Calculated properties

When Au1 Ca2 N1 Pd1 in P4/mmm is calculated with r2SCAN meta-GGA, the states at Fermi level with spin-orbit coupling is 0.37 per eV per atom. We ran PET-OMat-S (machine-learned potential) on B2 C1 Sc1 in Pmma (remark: without LO-TO splitting) and found that its highest zone-center phonon is 1361 cm-1. When La2 Pd1 Si3 Zn4 in P-4m2 is calculated with r2SCAN meta-GGA, the colour CIELAB (L*) is 79, the colour CIELAB (a*) is -3, the colour CIELAB (b*) is 1 and the colour CIELAB (C*) is 3. We ran r2SCAN meta-GGA on Al1 Mg14 Y1 in Amm2 and found that its nearest neighbours (Mg–Al) is 3.06 Å, its nearest neighbours (Mg–Mg) is 3.07 Å and its nearest neighbours (Y–Al) is 3.15 Å. When Hf2PbC MAX phase is calculated with r2SCAN meta-GGA, the unscreened plasma energy of free electrons is 5.35 eV, the least unscreened plasma energy over polarisations is 2.96 eV, the lowest plasmon is 15.70 eV, the sunlight absorbed by an opaque piece is 44 %, the daylight through a 10 nm film is 28 % and the width of hyperbolic range is 0.00 eV. When Cu2 Ga3 Ni1 Zr3 in P-62m is calculated with PET-OMat-S (machine-learned potential), the elastic constant C44 is 89.39 GPa, the Poisson's ratio (Hill average) is 0.280, the longitudinal speed of sound in a polycrystal is 5.205 km/s, the transverse speed of sound in a polycrystal is 2.877 km/s and the elastic Debye temperature is 376.8 K. We ran r2SCAN+rVV10 on C12H16CoN2O8 in Imm2 and found that its magnetic moment is 0.00 μB/atom. When the H interstitial (H_i) in Cd4 S3 Se1 in R3m is calculated with HSE06 hybrid DFT, the transition level above valence band (+1/0) is 1.69 eV and the transition level below conduction band (+1/0) is 0.02 eV. We ran r2SCAN meta-GGA on a N dopant on an O site (NO) in beta-Ga2O3 and found that its transition level above valence band (+4/+2) is 0.00 eV, its transition level above valence band (+2/+1) is 0.31 eV, its transition level above valence band (+1/0) is 0.55 eV and its transition level above valence band (0/-1) is 1.72 eV. As measured, Ga2O3 (β, C2/m) has a defect level above the valence band of 0.165 eV (film, for N, acceptor). When Al0.36Zr0.31Hf0.22La0.11O1.586N0.119 glass is calculated with r2SCAN+rVV10 (remark: a learned potential made the glass), the density is 5.890 g/cm³, the Young's modulus is 135.979 GPa, the mean coordination of the cations is 5.732, the mean bond length is 2.095 Å and the formation energy is -3.395 eV/atom. We ran r2SCAN meta-GGA on a (001)-oriented Nb5 Os1 surface in Cmmm (remark: on the Nb side of (001), with the saddle 1.70 eV below the gas) and found that its barrier to splitting gaseous N2 in r2SCAN is 0.00 eV. When Gd3 In1 O6 in R-3 is calculated with Boltzmann equation in r2SCAN (remark: without scattering by spins), the ratio of the best direction's lattice thermal conductivity to the worst's at 300 K by the Boltzmann equation in r2SCAN is 1.15, the lattice thermal conductivity in its worst direction at 300 K by the Boltzmann equation in r2SCAN is 9.68 W/(m K) and the mean lattice thermal conductivity in r2SCAN at 300 K is 10.64 W/(m K). When the (101) surface of Sr2Ca2P2O in I4/mmm (ending in CaO over Sr and, on the other side, ending in Sr over P) is calculated with r2SCAN meta-GGA, the mean surface energy is 0.91 J/m², the empty surface states below conduction bottom is 0.15 eV and the mean tensile surface stress averaged over directions is 0.6 N/m. When an Al interstitial (Al_i) in Al3 C3 Sc1 in P6_3/mmc (in the growth that favours it most) is calculated with r2SCAN with HSE06 band edges (remark: further charges may be stable), the formation energy with Fermi level at valence band top (charge +3) is 1.10 eV, the formation energy with Fermi level at valence band top (charge +2) is 1.83 eV, the formation energy with Fermi level at valence band top (charge +1) is 2.56 eV and the formation energy with Fermi level at valence band top (charge 0) is 3.31 eV. When the Li interstitial (Li_i) in tetragonal As2O5 (in equilibrium with the phases into which the crystal would decompose) is calculated with r2SCAN with HSE06 band edges (remark: further charges may be stable), the formation energy with Fermi level at valence band top (charge +1) is -2.15 eV. When B1 Mn3 O5 in P2/m is calculated with r2SCAN+U, the hole mass (at 17° from the normal to the ab plane) is 11 m_e, the hole mass (along b) is 11 m_e and the hole mass (at 17° from a) is 17 m_e. We ran r2SCAN meta-GGA on a (210)-oriented B1 Hf3 N3 Zr1 surface in Pm-3m (terminated by HfZrN2 over Hf2BN) and found that its work function is 2.48 eV. When Mn5 Rh1 in Amm2 is calculated with r2SCAN meta-GGA, the states at the Fermi level per eV per atom of its element (Mn 3d) is 0.47 and the states at the Fermi level per eV per atom of its element (Rh 4d) is 0.35. When electrons in Bi2Se2S in Immm is calculated with r2SCAN + spin-orbit coupling (remark: The undoped crystal's own electrons and holes change the coefficient by 10 μV/K or more up to 10¹⁸ per cm³ at 300 K, up to 10¹⁹ at 600 K and up to 10²⁰ at 900 K, and the second set's often at heavier doping and lower temperature too. Those values hang on the gap, and on giving electrons and holes the same relaxation time. r2SCAN usually makes a gap too narrow. HSE06 gives these bands a gap of 0.10 eV), the Seebeck coefficient at 600 K (doping 1e+18 per cm³) is -41 μV/K, the Seebeck coefficient at 600 K (doping 1e+19 per cm³) is -108 μV/K and the Seebeck coefficient at 600 K (doping 1e+20 per cm³) is -136 μV/K. When Pt1 S1 in P4_2/m is calculated with HSE06 hybrid DFT, the volume is 17.1 Å³/atom. Experimentally, Pt1 S1 (P42/mmc) has a volume of 18.36 Å³/atom (diffraction). When a vacancy on the H sublattice (VH) in PbC12N4H10Br2 in P-1 (site 2i at 0.16 0.52 0.84, in equilibrium with the phases into which the crystal would decompose) is calculated with r2SCAN+rVV10 with HSE06 band edges, the formation energy with Fermi level in mid gap is 1.53 eV. When Mg2Au on Si(111) is calculated with r2SCAN with HSE06 band edges (remark: this method failed its lab check), the electron barrier is 0.61 eV and the hole barrier is 0.51 eV. When Ge1 Ta2 in I4/mcm is calculated with r2SCAN meta-GGA, the elastic constant (C11) is 321 GPa, the elastic constant (C12) is 174 GPa, the elastic constant (C13) is 166 GPa, the elastic constant (C33) is 284 GPa, the elastic constant (C44) is 122 GPa and the elastic constant (C66) is 121 GPa. When Ir1 Ni8 in I4/mmm is calculated with r2SCAN meta-GGA, the elastic constant (C11) is 411 GPa, the elastic constant (C12) is 103 GPa, the elastic constant (C13) is 180 GPa, the elastic constant (C33) is 327 GPa, the elastic constant (C44) is 148 GPa and the elastic constant (C66) is 67.8 GPa. We ran r2SCAN+U+rVV10 on Br3 I1 Mn2 in P-3m1 and found that its energy above hull is 7 meV/atom, its density is 4.56 g/cm³ and its formation energy with spin-orbit coupling is -1.142 eV/atom. When Ba3 Cr1 S5 in P6_3/mcm is calculated with Meep, on r2SCAN, the wire-grid extinction ratio at 365 nm is 10.8 dB and the wire-grid transmittance at 365 nm is 78 %. When Cd1 Se1 Te1 Zn1 in I2_12_12_1 is calculated with GW (G0W0 from r2SCAN), the calculated least direct gap is 1.86 eV, the quasiparticle weight at valence top is 0.78, the quasiparticle weight at conduction bottom is 0.80, the calculated band gap with spin-orbit coupling is 1.65 eV and the calculated least direct gap with spin-orbit coupling is 1.65 eV. When Cs1 Li1 Mg1 S2 in I-4m2 is calculated with MACE-MPA-0+D3(BJ) (machine-learned potential), the elastic constant C44 is 17.80 GPa, the Poisson's ratio (Hill average) is 0.195, the longitudinal speed of sound in a polycrystal is 4.025 km/s, the transverse speed of sound in a polycrystal is 2.479 km/s and the elastic Debye temperature is 281.8 K. We ran r2SCAN+U on Gd2 Ni1 O4 in I4/mmm and found that its density is 8.44 g/cm³ and its energy above competing phases is 144 meV/atom. We ran r2SCAN+rVV10 on Nd1 Te2 Tl1 in R-3m and found that its rms displacement at 298 K (Tl, c) is 0.146 Å, its rms displacement at 298 K (Tl, perpendicular to c) is 0.153 Å, its rms displacement at 298 K (Nd, c) is 0.115 Å, its rms displacement at 298 K (Nd, perpendicular to c) is 0.094 Å, its rms displacement at 298 K (Te, c) is 0.107 Å and its rms displacement at 298 K (Te, perpendicular to c) is 0.102 Å. We ran HSE06 hybrid DFT on a vacancy on the O sublattice (VO) in Ba3 O9 W2 in R-3c (site 18e at 0.85 0 0.25) (remark: further charges may be stable) and found that its transition level above valence band (+2/0) is 2.91 eV and its transition level below conduction band (+2/0) is 2.10 eV. When HgPtCl5 in C2/c is calculated with r2SCAN+rVV10, the colour CIELAB (L*) is 47, the colour CIELAB (a*) is -2, the colour CIELAB (b*) is -7 and the colour CIELAB (C*) is 7.